Calculations on tetragonal Ag1 K2 O1 Rb1 (P4/mmm) with r2SCAN+rVV10 yield an ab-plane hole mass of 14 m₀ and an effective mass of holes in the c direction of 0.61 m₀. Calculations on tetragonal MgMn2O4 (magnesium manganese(III) oxide) (I41/a) with r2SCAN+U yield an ab-plane hole mass of 1.8 m₀ and an effective mass of holes in the c direction of 11 m₀. Calculations on orthorhombic Li2 Np1 O3 (Cmmm) with r2SCAN yield an effective mass of holes in the c direction of 5.4 m₀ and a hole effective mass along a of 11 m₀. With r2SCAN+U, we obtain for tetragonal Bi1 Ir1 Ni1 O6 (P42nm) an ab-plane hole mass of 7.2 m₀ and an effective mass of holes in the c direction of 24 m₀. Calculations on rhombohedral Mg1 Mn3 Ni1 O8 (R-3m) with r2SCAN+U yield an ab-plane hole mass of 3.6 m₀ and an effective mass of holes in the c direction of 1.4 m₀. Calculations on rhombohedral F7 Na1 Pu2 (R-3m) with r2SCAN yield an ab-plane hole mass of 25 m₀. With r2SCAN+rVV10, we obtain for rhombohedral Cl6 K4 Zn1 (R-3c) an ab-plane hole mass of 6.0 m₀ and an effective mass of holes in the c direction of 13 m₀. Calculations on triclinic Cl5 I2 Np1 (P-1) with r2SCAN+rVV10 yield a hole eff. mass (6° from [110]) of 12 m₀ and a hole eff. mass (16° from [101]) of 40 m₀. With r2SCAN+rVV10, we obtain for trigonal Cl6 Cs1 Pb1 Y1 (P312) an ab-plane hole mass of 6.9 m₀ and an effective mass of holes in the c direction of 23 m₀. Calculations on tetragonal Am1 F8 K3 (I4/mmm) with r2SCAN yield an ab-plane hole mass of 26 m₀ and an effective mass of holes in the c direction of 6.3 m₀. Calculations on triclinic Co1 Cr3 O12 Y4 (P-1) with r2SCAN+U yield a hole eff. mass (8° from [1−10]) of 3.0 m₀, a hole eff. mass (19° from [110]) of 4.9 m₀ and a hole mass 17° off the c-axis of 6.2 m₀. With r2SCAN, we obtain for tetragonal RaPtCm2O5 (P4/mbm) an ab-plane hole mass of 6.7 m₀ and an effective mass of holes in the c direction of 4.5 m₀. With r2SCAN+rVV10, we obtain for rhombohedral K3 S8 Te1 Y3 (R-3m) an ab-plane hole mass of 0.82 m₀ and an effective mass of holes in the c direction of 7.6 m₀. Calculations on trigonal Cl6 Ir1 Na1 Rb2 (P-3m1) with r2SCAN+rVV10 yield an ab-plane hole mass of 3.8 m₀ and an effective mass of holes in the c direction of 5.4 m₀. Calculations on CaAgSb (P63mc) with r2SCAN+rVV10 yield an ab-plane hole mass of 0.28 m₀ and an effective mass of holes in the c direction of 0.34 m₀. Experimentally, CaAgSb (Pnma) has a hole mass of 0.5 m_e (polycrystal, 323 K, Seebeck and Hall data). Calculations on monoclinic K2CoCl4 (potassium tetrachlorocobaltate(II)) (P21/c) with r2SCAN+U+rVV10 yield a b-axis hole effective mass of 48 m₀ and a hole eff. mass (5° from [10−1]) of 48 m₀.